Calculated properties

At the DFT-r2SCAN level, the copper cobalt zirconium sulfide CuCoZrS4 (space group Imma, No. 74) shows a pressure derivative of the band gap of -10.4 meV/GPa, a computed slope of E_g versus the natural logarithm of volume of 1.02 eV, a computed direct-gap volume deformation potential a_V of 2.16 eV and a B of 97.9 GPa. According to r2SCAN+U, the aluminum chromium oxide Al3CrO6 (space group R3, No. 146) has a pressure derivative of the band gap of 11.8 meV/GPa, a computed slope of E_g versus the natural logarithm of volume of -2.95 eV, a computed direct-gap volume deformation potential a_V of -3.03 eV, a log-log slope of magnetic moment versus volume of 0.14 and a B of 250 GPa. At the DFT-r2SCAN level, Ca2PbSi3O9 (space group P-1, No. 2) shows a pressure derivative of the band gap of -2.4 meV/GPa, a computed slope of E_g versus the natural logarithm of volume of 0.17 eV, a computed direct-gap volume deformation potential a_V of -0.33 eV and a B of 70.3 GPa. At the DFT-r2SCAN level, Rb3IO5 (space group Cmcm, No. 63) shows a pressure derivative of the band gap of 32.8 meV/GPa, a computed slope of E_g versus the natural logarithm of volume of -0.99 eV, a computed direct-gap volume deformation potential a_V of -0.99 eV and a B of 30.3 GPa. At the DFT-r2SCAN level, BiGeF7 (space group P21, No. 4) shows a pressure derivative of the band gap of 23.6 meV/GPa, a computed slope of E_g versus the natural logarithm of volume of -0.92 eV, a computed direct-gap volume deformation potential a_V of -0.78 eV and a B of 38.9 GPa. According to r2SCAN+rVV10, the cesium gold sulfide Cs3AuS2 (space group R-3c, No. 167) has a pressure derivative of the band gap of 135 meV/GPa, a computed slope of E_g versus the natural logarithm of volume of -2.63 eV, a computed direct-gap volume deformation potential a_V of -2.63 eV and a B of 19.4 GPa. At the r2SCAN+rVV10 level, BaSr3S4 (space group P4/mmm) shows a pressure derivative of the band gap of -40.0 meV/GPa, a computed slope of E_g versus the natural logarithm of volume of 2.07 eV, a computed direct-gap volume deformation potential a_V of 2.07 eV and a B of 51.8 GPa. At the DFT-r2SCAN level, K2S3O6 (potassium trithionate) (space group Pnma, No. 62) shows a pressure derivative of the band gap of -36.1 meV/GPa, a computed slope of E_g versus the natural logarithm of volume of 0.64 eV, a computed direct-gap volume deformation potential a_V of 0.64 eV and a B of 17.7 GPa. At the DFT-r2SCAN level, the copper magnesium oxide Cu2MgO4 (space group I41/a, No. 88) shows a pressure derivative of the band gap of 9.0 meV/GPa, a computed slope of E_g versus the natural logarithm of volume of -1.30 eV, a computed direct-gap volume deformation potential a_V of -1.95 eV and a B of 144 GPa. At the r2SCAN+U level, Sr2CoSi2O7 (space group P-421m) shows a pressure derivative of the band gap of 9.8 meV/GPa, a computed slope of E_g versus the natural logarithm of volume of -0.94 eV, a computed direct-gap volume deformation potential a_V of -0.83 eV, a log-log slope of magnetic moment versus volume of 0.02 and a B of 96.1 GPa. According to r2SCAN+rVV10, Sr5Bi3O (space group I4/mcm) has a pressure derivative of the band gap of -4.4 meV/GPa, a computed slope of E_g versus the natural logarithm of volume of 0.15 eV, a computed direct-gap volume deformation potential a_V of 0.15 eV, a log-log slope of magnetic moment versus volume of 0.37 and a B of 35.0 GPa. At the r2SCAN+U level, lanthanum ferrite perovskite (space group Pnma, No. 62) shows a pressure derivative of the band gap of 0.2 meV/GPa, a computed slope of E_g versus the natural logarithm of volume of -0.03 eV, a computed direct-gap volume deformation potential a_V of -0.05 eV, a log-log slope of magnetic moment versus volume of 0.12 and a B of 175 GPa. As measured, it has a bulk modulus of 170 GPa (powder, 290 K, high-pressure neutron diffraction to 5.5 GPa). According to r2SCAN+U, the lanthanum cobalt manganese oxide La4Co3MnO12 (space group P-1, No. 2) has a pressure derivative of the band gap of -2.2 meV/GPa, a computed slope of E_g versus the natural logarithm of volume of 0.36 eV, a log-log slope of magnetic moment versus volume of 0.40 and a B of 161 GPa. According to r2SCAN+U, the magnesium manganese vanadium oxide Mg30MnVO32 (space group P4/mmm, No. 123) has a pressure derivative of the band gap of 42.6 meV/GPa, a computed slope of E_g versus the natural logarithm of volume of -7.12 eV, a log-log slope of magnetic moment versus volume of 0.02 and a B of 167 GPa. At the DFT-r2SCAN level, the thallium scandium molybdenum oxide TlScMo2O8 (space group P-3m1, No. 164) shows a pressure derivative of the band gap of -207 meV/GPa, a computed slope of E_g versus the natural logarithm of volume of 6.92 eV, a computed direct-gap volume deformation potential a_V of 6.81 eV and a B of 33.4 GPa. According to r2SCAN+rVV10, C12H10N2S2 (space group P21, No. 4) has a pressure derivative of the band gap of -30.8 meV/GPa, a computed slope of E_g versus the natural logarithm of volume of 0.33 eV, a computed direct-gap volume deformation potential a_V of 0.65 eV and a B of 10.9 GPa. At the r2SCAN+rVV10 level, La4N2S3 (space group C2/m, No. 12) shows a pressure derivative of the band gap of -40.4 meV/GPa, a computed slope of E_g versus the natural logarithm of volume of 2.08 eV, a computed direct-gap volume deformation potential a_V of 2.32 eV and a B of 51.6 GPa. At the DFT-r2SCAN level, KMgBO3 (space group P213, No. 198) shows a pressure derivative of the band gap of 83.3 meV/GPa, a computed slope of E_g versus the natural logarithm of volume of -5.18 eV, a computed direct-gap volume deformation potential a_V of -5.28 eV and a B of 62.1 GPa. At the DFT-r2SCAN level, MgTaF6 (space group C2/m) shows a pressure derivative of the band gap of 45.3 meV/GPa, a computed slope of E_g versus the natural logarithm of volume of -0.83 eV, a computed direct-gap volume deformation potential a_V of -0.32 eV, a log-log slope of magnetic moment versus volume of 0.02 and a B of 18.3 GPa. At the r2SCAN+U level, NiGa(BO3)2 (space group P-1) shows a pressure derivative of the band gap of 27.1 meV/GPa, a computed slope of E_g versus the natural logarithm of volume of -4.68 eV, a computed direct-gap volume deformation potential a_V of -2.65 eV, a log-log slope of magnetic moment versus volume of 2.24 and a B of 173 GPa. According to r2SCAN+rVV10, Y(HSeO3)(SeO3)·2H2O (space group P212121, No. 19) has a pressure derivative of the band gap of -3.2 meV/GPa, a computed slope of E_g versus the natural logarithm of volume of 0.12 eV, a computed direct-gap volume deformation potential a_V of 0.15 eV and a B of 37.1 GPa. At the DFT-r2SCAN level, CuV(PO4)2 (space group P21/m, No. 11) shows a pressure derivative of the band gap of -22.6 meV/GPa, a computed slope of E_g versus the natural logarithm of volume of 1.09 eV, a computed direct-gap volume deformation potential a_V of 0.97 eV, a log-log slope of magnetic moment versus volume of -0.01 and a B of 48.3 GPa. According to r2SCAN+U+rVV10, Ca3Fe2O5Cl2 (space group I4/mmm, No. 139) has a pressure derivative of the band gap of -5.2 meV/GPa, a computed slope of E_g versus the natural logarithm of volume of 0.39 eV, a computed direct-gap volume deformation potential a_V of 0.23 eV, a log-log slope of magnetic moment versus volume of 0.06 and a B of 74.7 GPa. According to r2SCAN+U, the bismuth magnesium cobalt oxide BiMgCo3O8 (space group R-3m, No. 166) has a pressure derivative of the band gap of 32.6 meV/GPa, a computed slope of E_g versus the natural logarithm of volume of -4.19 eV, a computed direct-gap volume deformation potential a_V of -5.70 eV and a B of 129 GPa.